First-principles data

Q: What does r²SCAN give for LaBiSnO$_6$ in P-31c?
A: The S$_{vib}$(50 K) is 18.9 J/(mol K), the S$_{vib}$(100 K) is 57.6 J/(mol K), the S$_{vib}$(200 K) is 134.1 J/(mol K), the S$_{vib}$(298 K) is 198.0 J/(mol K), the S$_{vib}$(600 K) is 335.7 J/(mol K) and the S$_{vib}$(1000 K) is 446.4 J/(mol K).

Task: estimate the r²SCAN result for KNaNbOF$_5$ in Pna2$_1$.
Answer: S$_{vib}$(50 K) 26.1 J/(mol K), S$_{vib}$(100 K) 79.2 J/(mol K), S$_{vib}$(200 K) 174.6 J/(mol K), S$_{vib}$(298 K) 245.7 J/(mol K), S$_{vib}$(600 K) 387.9 J/(mol K) and S$_{vib}$(1000 K) 498.6 J/(mol K)

Task: estimate the r2SCAN+rVV10 result for inverse perovskite Sr$_3$SbN.
Answer: S$_{vib}$(50 K) 30.0 J/(mol K), S$_{vib}$(100 K) 79.0 J/(mol K), S$_{vib}$(200 K) 148.0 J/(mol K), S$_{vib}$(298 K) 193.5 J/(mol K), S$_{vib}$(600 K) 277.5 J/(mol K) and S$_{vib}$(1000 K) 341.0 J/(mol K)

Task: estimate the r2SCAN+U result for MnInCr$_2$O$_6$ in P1.
Answer: S$_{vib}$(50 K) 6 J/(mol K), S$_{vib}$(100 K) 29 J/(mol K), S$_{vib}$(200 K) 97 J/(mol K), S$_{vib}$(298 K) 163 J/(mol K), S$_{vib}$(600 K) 311 J/(mol K) and S$_{vib}$(1000 K) 432 J/(mol K)

Task: estimate the r²SCAN result for BaZrGe$_2$O$_7$ in C2.
Answer: S$_{vib}$(50 K) 18 J/(mol K), S$_{vib}$(100 K) 62 J/(mol K), S$_{vib}$(200 K) 152 J/(mol K), S$_{vib}$(298 K) 227 J/(mol K), S$_{vib}$(600 K) 388 J/(mol K) and S$_{vib}$(1000 K) 521 J/(mol K)

Task: estimate the r²SCAN result for Sr$_6$CaZr(BO$_3$)$_6$ in R-3.
Answer: S$_{vib}$(50 K) 48 J/(mol K), S$_{vib}$(100 K) 176 J/(mol K), S$_{vib}$(200 K) 426 J/(mol K), S$_{vib}$(298 K) 624 J/(mol K), S$_{vib}$(600 K) 1062 J/(mol K) and S$_{vib}$(1000 K) 1430 J/(mol K)

Task: estimate the r2SCAN+rVV10 result for KYTe$_2$ in R-3m.
Answer: S$_{vib}$(50 K) 27.2 J/(mol K), S$_{vib}$(100 K) 73.2 J/(mol K), S$_{vib}$(200 K) 134.8 J/(mol K), S$_{vib}$(298 K) 173.2 J/(mol K), S$_{vib}$(600 K) 242.0 J/(mol K) and S$_{vib}$(1000 K) 292.8 J/(mol K)

Task: estimate the r²SCAN result for SrSnS$_3$ in Cmcm.
Answer: S$_{vib}$(50 K) 16.0 J/(mol K), S$_{vib}$(100 K) 52.5 J/(mol K), S$_{vib}$(200 K) 116.0 J/(mol K), S$_{vib}$(298 K) 160.5 J/(mol K), S$_{vib}$(600 K) 244.5 J/(mol K) and S$_{vib}$(1000 K) 307.5 J/(mol K)

Q: What does r²SCAN give for SrVO$_2$(PO$_4$) in P2$_1$/c?
A: The S$_{vib}$(50 K) is 11.7 J/(mol K), the S$_{vib}$(100 K) is 41.4 J/(mol K), the S$_{vib}$(200 K) is 105.3 J/(mol K), the S$_{vib}$(298 K) is 160.2 J/(mol K), the S$_{vib}$(600 K) is 284.4 J/(mol K) and the S$_{vib}$(1000 K) is 389.7 J/(mol K).

Task: estimate the r²SCAN result for Cd$_2$SnGeP$_4$ in I-4.
Answer: S$_{vib}$(50 K) 34.4 J/(mol K), S$_{vib}$(100 K) 89.6 J/(mol K), S$_{vib}$(200 K) 182.4 J/(mol K), S$_{vib}$(298 K) 250.4 J/(mol K), S$_{vib}$(600 K) 382.4 J/(mol K) and S$_{vib}$(1000 K) 482.4 J/(mol K)

Q: What does r²SCAN give for Sr$_6$CaHf(BO$_3$)$_6$ in R-3?
A: The S$_{vib}$(50 K) is 48 J/(mol K), the S$_{vib}$(100 K) is 179 J/(mol K), the S$_{vib}$(200 K) is 429 J/(mol K), the S$_{vib}$(298 K) is 627 J/(mol K), the S$_{vib}$(600 K) is 1062 J/(mol K) and the S$_{vib}$(1000 K) is 1434 J/(mol K).

Q: What does r2SCAN+U give for NaCoF3 in Cmcm?
A: The S$_{vib}$(50 K) is 7.0 J/(mol K), the S$_{vib}$(100 K) is 31.0 J/(mol K), the S$_{vib}$(200 K) is 83.0 J/(mol K), the S$_{vib}$(298 K) is 124.0 J/(mol K), the S$_{vib}$(600 K) is 205.0 J/(mol K) and the S$_{vib}$(1000 K) is 267.5 J/(mol K).

Task: estimate the r²SCAN result for M'-YTaO$_4$.
Answer: S$_{vib}$(50 K) 6.6 J/(mol K), S$_{vib}$(100 K) 27.0 J/(mol K), S$_{vib}$(200 K) 73.8 J/(mol K), S$_{vib}$(298 K) 114.6 J/(mol K), S$_{vib}$(600 K) 203.4 J/(mol K) and S$_{vib}$(1000 K) 276.0 J/(mol K)
In experiments on it, the standard entropy is 115.6 J/(mol K) (M' monoclinic, powder, 298 K, cryogenic heat capacity measurements).

Q: What does r2SCAN+rVV10 give for La$_3$TiSb$_5$ in P6$_3$/mcm?
A: The S$_{vib}$(50 K) is 54.0 J/(mol K), the S$_{vib}$(100 K) is 153.0 J/(mol K), the S$_{vib}$(200 K) is 289.8 J/(mol K), the S$_{vib}$(298 K) is 375.3 J/(mol K), the S$_{vib}$(600 K) is 530.1 J/(mol K) and the S$_{vib}$(1000 K) is 644.4 J/(mol K).

Task: estimate the r²SCAN result for ordered Sr$_{0.5}$Ca$_{0.5}$O in P4/mmm.
Answer: S$_{vib}$(50 K) 2.4 J/(mol K), S$_{vib}$(100 K) 12.2 J/(mol K), S$_{vib}$(200 K) 33.2 J/(mol K), S$_{vib}$(298 K) 49.8 J/(mol K), S$_{vib}$(600 K) 82.2 J/(mol K) and S$_{vib}$(1000 K) 107.2 J/(mol K)

Task: estimate the r²SCAN result for Ga$_2$Si$_2$O$_7$ in P2$_1$/c.
Answer: S$_{vib}$(50 K) 8 J/(mol K), S$_{vib}$(100 K) 34 J/(mol K), S$_{vib}$(200 K) 102 J/(mol K), S$_{vib}$(298 K) 165 J/(mol K), S$_{vib}$(600 K) 312 J/(mol K) and S$_{vib}$(1000 K) 441 J/(mol K)

Task: estimate the r2SCAN+rVV10 result for Ag$_2$GeTe$_3$ in Cmc2$_1$.
Answer: S$_{vib}$(50 K) 66.6 J/(mol K), S$_{vib}$(100 K) 135.6 J/(mol K), S$_{vib}$(200 K) 226.8 J/(mol K), S$_{vib}$(298 K) 283.8 J/(mol K), S$_{vib}$(600 K) 387.0 J/(mol K) and S$_{vib}$(1000 K) 462.6 J/(mol K)

Q: What does r²SCAN give for pentlandite-type Co$_8$RuS$_8$?
A: The S$_{vib}$(50 K) is 15 J/(mol K), the S$_{vib}$(100 K) is 76 J/(mol K), the S$_{vib}$(200 K) is 236 J/(mol K), the S$_{vib}$(298 K) is 369 J/(mol K), the S$_{vib}$(600 K) is 641 J/(mol K) and the S$_{vib}$(1000 K) is 852 J/(mol K).

Task: estimate the r²SCAN result for Ca$_4$Ag$_3$F$_{12}$ in Im-3.
Answer: S$_{vib}$(50 K) 86 J/(mol K), S$_{vib}$(100 K) 218 J/(mol K), S$_{vib}$(200 K) 443 J/(mol K), S$_{vib}$(298 K) 606 J/(mol K), S$_{vib}$(600 K) 920 J/(mol K) and S$_{vib}$(1000 K) 1157 J/(mol K)

Q: What does r²SCAN give for K2Zn(NH2)4 in P-1?
A: The S$_{vib}$(50 K) is 28 J/(mol K), the S$_{vib}$(100 K) is 84 J/(mol K), the S$_{vib}$(200 K) is 182 J/(mol K), the S$_{vib}$(298 K) is 261 J/(mol K), the S$_{vib}$(600 K) is 430 J/(mol K) and the S$_{vib}$(1000 K) is 576 J/(mol K).

Q: What does r2SCAN+U give for InGeWO$_6$ in P4$_2$nm?
A: The S$_{vib}$(50 K) is 7.2 J/(mol K), the S$_{vib}$(100 K) is 33.3 J/(mol K), the S$_{vib}$(200 K) is 96.3 J/(mol K), the S$_{vib}$(298 K) is 154.8 J/(mol K), the S$_{vib}$(600 K) is 286.2 J/(mol K) and the S$_{vib}$(1000 K) is 394.2 J/(mol K).

Q: What does r2SCAN+rVV10 give for LiCSO$_3$F$_3$ in P2$_1$/c?
A: The S$_{vib}$(50 K) is 30.6 J/(mol K), the S$_{vib}$(100 K) is 68.4 J/(mol K), the S$_{vib}$(200 K) is 129.6 J/(mol K), the S$_{vib}$(298 K) is 180.0 J/(mol K), the S$_{vib}$(600 K) is 297.0 J/(mol K) and the S$_{vib}$(1000 K) is 399.6 J/(mol K).

Task: estimate the r²SCAN result for K$_2$NaCuF$_6$ elpasolite.
Answer: S$_{vib}$(50 K) 28 J/(mol K), S$_{vib}$(100 K) 91 J/(mol K), S$_{vib}$(200 K) 202 J/(mol K), S$_{vib}$(298 K) 284 J/(mol K), S$_{vib}$(600 K) 446 J/(mol K) and S$_{vib}$(1000 K) 571 J/(mol K)

Q: What does r²SCAN give for LuTiO3Cl in C2/m?
A: The S$_{vib}$(50 K) is 10.8 J/(mol K), the S$_{vib}$(100 K) is 36.6 J/(mol K), the S$_{vib}$(200 K) is 89.4 J/(mol K), the S$_{vib}$(298 K) is 132.6 J/(mol K), the S$_{vib}$(600 K) is 224.4 J/(mol K) and the S$_{vib}$(1000 K) is 297.6 J/(mol K).